Simulation summary

- Zr4Ti4CuAg3 (Cm), -1.5% biaxial strain in the (010) plane: PET-OMat-S (machine-learned potential) energy relative to the unstrained cell 3.777 meV/atom, mean in-plane stress, positive in tension -2.127 GPa
- MgCdAg2Sc2Te6 (P1): PET-OMat-S (machine-learned potential) bulk modulus 36 GPa
- junction between InP and InAs1−xPx (x = 0.375), pseudomorphic on InP(001): HSE06 with spin–orbit coupling electron barrier from the first layer into the second -0.294 eV, hole barrier from the first layer into the second -0.393 eV, calculated first layer's gap 1.384 eV, calculated second layer's gap 0.697 eV
- NiPtTe3 (R-3m): r2SCAN+rVV10 bulk modulus 56 GPa
- Hf2SbSe6 (C2/m): r2SCAN+rVV10 resistivity times mean free path along worst axis 255 ×10⁻¹⁶ Ω m²
- MnHfBr6 (R-3): WC largest spin moment on one atom 4.473 μB
- Pb4SSe2Te (R3m), 1.5 GPa: PET-OMAD-S (machine-learned potential) (remark: without LO-TO splitting) highest zone-center phonon 192 cm⁻¹
- tetragonal LaOF(001) grown on fcc Au(100): r2SCAN+rVV10 (remark: this method missed its lab check) electronic permittivity of the film along the normal 3.15
- Sr4MgGa2 (R-3m): r2SCAN mean Bader basin volume (Sr) 25.1 Å³, mean Bader basin volume (Mg) 30.3 Å³, mean Bader basin volume (Ga) 56.4 Å³
- Ga6PAs5 (P31m), neutral point defect Va_Ga (site 3 of 3), 36-atom host supercell: r2SCAN+D3(BJ) calculated widest gap near the Fermi level 1.051 eV, calculated gap between filled and empty levels 0.000 eV
- ordered Sc2Mg0.5Zn2.5 (P4/mmm): r2SCAN states at the Fermi level 0.65 per eV per atom
- Pb(111) on top of CoSi(110) (FeSi structure): r2SCAN+rVV10 work of separation 1.27 J/m², work of adhesion (at most twice the metal's surface energy) 0.93 J/m², contact angle 0 degrees, spacing 1.85 Å
- ScPt4In3 (I4/mmm): r2SCAN states at the Fermi level 0.28 per eV per atom
- C8H9NOTe (P-1), at 1.5 GPa: HSE06+D3(BJ) (remark: doubtful) hole mass (harmonic mean over directions) 2.633 m_e
- amorphous Sn50Si30Ge20 oxide: r2SCAN+rVV10 (remark: a learned potential made the glass; this method failed its lab check; its conductivities tend to be low) Allen-Feldman thermal conductivity (600 K) 0.697 W/(m K)
- GaAl3P3As (R3m): PBEsol calculated smallest direct gap 1.685 eV
- PrPS4 (I41/acd): r2SCAN volume 24.7 Å³ per atom; vs expt.: volume = 24.02 Å³/atom (diffraction)
- crystalline W3MoN4 on amorphous HfO2 with 2 O/nm² between them: r2SCAN (remark: a learned potential made the glass) work function of the parted electrode 5.037 eV, unrelaxed work of separation 3.377 J/m²
- AlB2-type MgB2: WC density of states within about 0.4 eV of the Fermi level 0.232 states/eV per atom
- (100) MoSb2S surface (C2/m), top layer S, then Sb: r2SCAN work function 5.31 eV
- CuV2S4 (Fd-3m), (311) surface, ending in 2 S (out of 3 S) over S and, on the other side, ending in S (out of 3 S) over V: r2SCAN mean surface energy 0.58 J/m², mean tensile surface stress averaged over directions 0.5 N/m
- LaY2Ni4Ga2 (C2/m): r2SCAN volume 18.3 Å³ per atom
- CsTiO6I (P312), biaxially strained by -3% in the (0001) plane, cell otherwise fixed: r2SCAN+D3(BJ) lowest optical phonon at the zone centre (negative if imaginary) 63.47 cm⁻¹, mean electronic relative permittivity 3.349, long-wavelength refractive index (mean over directions) 1.830, birefringence (extraordinary less ordinary index) -0.299
- Al2SiS (I-42d), +1% uniaxial strain along [100]: PBEsol (remark: without LO-TO splitting) highest zone-center phonon 464 cm⁻¹
- TmNiAl2 (Cmcm): r2SCAN permittivity at 633 nm (ε1) -2.2, permittivity at 633 nm (ε2) 21
- LaPtCu (P-6m2): r2SCAN quadrupole coupling size (Cu) 38.2 MHz, highest NQR line (Cu) 19.1 MHz
- AlTa4Se9 (P3m1): r2SCAN+D4 exfoliation energy 11.0 meV/Å², exfoliation energy without the dispersion term 5.7 meV/Å²
- SrSnZnSb2 (Cmc21): optPBE-vdW formation energy -0.43 eV per atom
- Mo2TcSi (P42/mmc): r2SCAN+rVV10 magnetic moment 0.00 μB per atom
- 1T-ZrS2 (P-3m1), holes: HSE06 with spin–orbit coupling Seebeck coefficient at 300 K (doping 1e+18 per cm³) 573 μV/K, Seebeck coefficient at 300 K (doping 1e+19 per cm³) 375 μV/K, Seebeck coefficient at 300 K (doping 1e+20 per cm³) 176 μV/K, Seebeck coefficient at 300 K (doping 1e+21 per cm³) 42 μV/K
- In6AlAs6Sb (R3m): PBEsol+D3(BJ) calculated band gap 0.00 eV
- cubic Tl2PtCl6(111) grown on fluorite-type HgF2(111): r2SCAN+rVV10 work of separation 0.47 J/m², shortest distance across 2.48 Å, interface dipole -0.69 eV